TaMo2TcS8 [Cmcm] was studied in HSE06+D3, where its calculated band gap Eg equals 0.97 eV. Within HSE06, rhombohedral Ca3SiO5 [R3m] (-2.4% biaxial strain in the (10-10) plane) is found to have a calculated band gap Eg of 4.78 eV. Within GW (G0W0@r2SCAN), Al2SiTe [I-42d] is found to have a calculated band gap Eg of 1.82 eV. K3Nb2AsSe11 [Cc] was studied in rVV10, where its calculated band gap Eg equals 1.04 eV. InHCl [I4/mmm] was studied in evGW@r2SCAN, where its calculated band gap Eg equals 5.58 eV. Within HSE06, NH4CsBr2 [I41/amd] is found to have a calculated band gap Eg of 5.19 eV. Ba2Pa(SH)S4 [Cmc21] was studied in HSE06, where its calculated band gap Eg equals 2.40 eV. Ag2HgSiSe3S [Cm] was studied in HSE06, where its calculated band gap Eg equals 1.10 eV. MgZn3SSe3 [Cm] was studied in HSE06, where its calculated band gap Eg equals 2.70 eV. Within r²SCAN, Bi2Cu(SeO3)4 [P21/c] is found to have a calculated band gap Eg of 1.66 eV. HgCN2 [P21/c] (+2.4% uniaxial strain along [001]) was studied in optB88-vdW, where its calculated band gap Eg equals 1.95 eV. Within HSE06, Gd2WO6 [P212121] is found to have a calculated band gap Eg of 4.95 eV. PtV4N3 [P63/mmc] was studied in r²SCAN, where its calculated band gap Eg equals 0.00 eV. Within HSE06, YRh2B2C [Fmmm] is found to have a calculated band gap Eg of 0.00 eV. SrVH2O [I4/mcm] was studied in HSE06, where its calculated band gap Eg equals 2.87 eV. Ba6Ge2NH [P21/c] was studied in HSE06, where its calculated band gap Eg equals 0.89 eV. Cs2TlMoF6 [Fm-3m] was studied in HSE06, where its calculated band gap Eg equals 3.89 eV. Zn2GeO4 [R-3] was studied in HSE06, where its calculated band gap Eg equals 4.06 eV. Experimentally, it has a band gap of 4.4 eV (powder, diffuse reflectance). Pb4CdS5 [R-3m] was studied in GW (G0W0@PBE), where its calculated band gap Eg equals 0.76 eV. HgZn3Te4 [Cm] was studied in HSE06, where its calculated band gap Eg equals 1.42 eV. Within r²SCAN, KScO2 [P63/mmc] (on the lattice of KLuO2) is found to have a calculated band gap Eg of 4.16 eV. Within HSE06, TmScO2Se [P21/m] (remark: 4f levels left out) is found to have a calculated band gap Eg of 3.32 eV. Within rVV10, Sc2C [P-3m1] is found to have a calculated band gap Eg of 0.00 eV. Within HSE06, K3Ce3ThSe8 [R-3m] is found to have a calculated band gap Eg of 3.02 eV. ZrHf2NbN4 [P4/mmm] was studied in r²SCAN, where its calculated band gap Eg equals 0.00 eV. Within HSE06, zinc-blende SiGe (+2.25% uniaxial strain along [110], other dimensions held) is found to have a calculated band gap Eg of 0.96 eV. In the lab, Si0.5Ge0.5 (alloy, amorphous) shows an optical gap of 1.45 eV (film, hydrogenated a-Si,Ge:H, about 50 at.% Ge, glow discharge, Tauc plot). Y3Au2Al7 [R-3m] was studied in HSE06, where its calculated band gap Eg equals 0.00 eV. rhombohedral LaFeO3 [R-3c] (+1.2% biaxial strain in the (0001) plane) was studied in PBEsol+SOC, where its calculated band gap Eg equals 0.00 eV. Within HISS, a (010)-oriented surface of Li2TlCl3 [Immm] (10.2 Å film) is found to have a calculated band gap Eg of 5.34 eV. Within HSEsol, Ta3O8 [Pmma] is found to have a calculated band gap Eg of 0.00 eV. KCaMnBr5 [C2/c] was studied in HSE06, where its calculated band gap Eg equals 5.21 eV. Within HSE06, In2VCl2F2 [C2/m] is found to have a calculated band gap Eg of 1.93 eV.